{"formula": "InVNAs", "sg": "R3m", "xc": "r2SCAN meta-GGA", "remark": "doubtful", "enthalpy of formation [eV/atom]": -0.2}
{"formula": "RaMnGaN4", "sg": "I-4", "xc": "r2SCAN meta-GGA", "enthalpy of formation [eV/atom]": -0.2}
{"formula": "Mo2SCl2", "sg": "Cmcm", "xc": "r2SCAN+rVV10", "enthalpy of formation [eV/atom]": -1.1}
{"formula": "Sc6PuO12", "sg": "R-3", "xc": "r2SCAN meta-GGA", "enthalpy of formation [eV/atom]": -3.6}
{"formula": "ordered InP0.5Sb0.5", "sg": "P-4m2", "xc": "PET-OMAD-S (machine-learned potential)", "enthalpy of formation [eV/atom]": -0.1}
{"formula": "Gd2Re2I", "sg": "P63/mmc", "xc": "r2SCAN+rVV10", "enthalpy of formation [eV/atom]": -0.5}
{"formula": "ordered SrI1.5Br0.5", "sg": "Pmc21", "xc": "r2SCAN+rVV10", "enthalpy of formation [eV/atom]": -2.0}
{"formula": "CdVO3", "sg": "Cmcm", "xc": "r2SCAN meta-GGA", "enthalpy of formation [eV/atom]": -2.1}
{"formula": "LiCoP2Se6", "sg": "R3", "xc": "r2SCAN+rVV10", "enthalpy of formation [eV/atom]": -0.4}
{"formula": "LiCaBiSe3", "sg": "Cm", "xc": "r2SCAN+rVV10", "enthalpy of formation [eV/atom]": -1.3}
{"formula": "CsNaH2", "sg": "C2/c", "xc": "r2SCAN meta-GGA", "enthalpy of formation [eV/atom]": -0.2}
{"formula": "BaLuSnS", "sg": "Cmcm", "xc": "r2SCAN meta-GGA", "enthalpy of formation [eV/atom]": -1.5}
{"formula": "MgPdIn", "sg": "Pm", "xc": "r2SCAN+rVV10", "enthalpy of formation [eV/atom]": -0.4}
{"formula": "(As4S4)2(SCl2)", "sg": "P1", "xc": "r2SCAN+D4", "enthalpy of formation [eV/atom]": -0.1}
{"formula": "SrPtS2", "sg": "C2/m", "xc": "DFT (PBE)", "enthalpy of formation [eV/atom]": -1.2}
{"formula": "TlHgCl3", "sg": "Pnma", "xc": "r2SCAN+rVV10", "enthalpy of formation [eV/atom]": -1.0}
{"formula": "MgWMoO4", "sg": "Ima2", "xc": "r2SCAN+U", "enthalpy of formation [eV/atom]": -2.1}
{"formula": "Nb2V3MoFe3", "sg": "Imma", "xc": "r2SCAN meta-GGA", "enthalpy of formation [eV/atom]": 0.0}
{"formula": "PbMnTeI2", "sg": "P3m1", "xc": "r2SCAN+rVV10", "enthalpy of formation [eV/atom]": -0.6}
{"formula": "Ti2Pb2C", "sg": "P63/mmc", "xc": "r2SCAN meta-GGA", "enthalpy of formation [eV/atom]": -0.4}
{"formula": "tetragonal SrSi2", "xc": "PET-OMAD-S (machine-learned potential)", "enthalpy of formation [eV/atom]": -0.4, "experiment": "formation enthalpy -120.9 kJ/mol (298 K, Knudsen effusion mass spectrometry and weight loss)"}
{"formula": "Mo3Ag", "sg": "P4/mmm", "xc": "r2SCAN+SOC", "remark": "doubtful: it includes the strain energy of another functional's geometry", "enthalpy of formation [eV/atom]": 0.4}
{"formula": "NaMnSbO4", "sg": "P4/nmm", "xc": "r2SCAN+U", "enthalpy of formation [eV/atom]": -1.8}
{"formula": "Cu2ZnB2S5", "sg": "C2", "xc": "HSE06 hybrid DFT", "enthalpy of formation [eV/atom]": -0.5}
{"formula": "K2MnS2", "sg": "Ibam", "xc": "r2SCAN meta-GGA", "enthalpy of formation [eV/atom]": -1.4}
{"formula": "ordered Ga0.5Al0.5InO3", "sg": "Cm", "xc": "MACE-MPA-0 (machine-learned potential)", "enthalpy of formation [eV/atom]": -2.0}
{"formula": "Zr2SBr2", "sg": "R3m", "xc": "r2SCAN+rVV10", "enthalpy of formation [eV/atom]": -1.7}
{"formula": "NaCl-type BaTe", "xc": "PET-OMAD-S (machine-learned potential)", "enthalpy of formation [eV/atom]": -1.8, "experiment": "formation enthalpy -269.6 kJ/mol"}
{"formula": "CuFeF6", "sg": "P2/c", "xc": "r2SCAN+U", "enthalpy of formation [eV/atom]": -2.2}
{"formula": "HfCu2Si2", "sg": "I4/mmm", "xc": "r2SCAN meta-GGA", "enthalpy of formation [eV/atom]": -0.4}
{"formula": "MgPbSe2", "sg": "R-3m", "xc": "DFT (PBE)", "enthalpy of formation [eV/atom]": -0.9}
{"formula": "Na2Eu2ZnO5", "sg": "P3m1", "xc": "r2SCAN meta-GGA", "enthalpy of formation [eV/atom]": -2.3}